CaZn2P2 (No. 164), -1% uniaxial deformation along [0001]; PET-OMat-S (machine-learned potential); lattice thermal conductivity at 300 K, averaged over x, y and z: 5.338 W/(m K); 300 K lattice thermal conductivity (LTC) transverse to the c axis: 5.744 W/(m K); lattice thermal conductivity in the c direction at 300 K: 4.525 W/(m K); direction-averaged lattice contribution to the thermal conductivity at 300 K with every element isotopically pure: 5.496 W/(m K) [experiment: unstrained CaZn2P2 (P-3m1): thermal conductivity 3.3 W/(m K) (295 K, experimental lattice thermal conductivity)]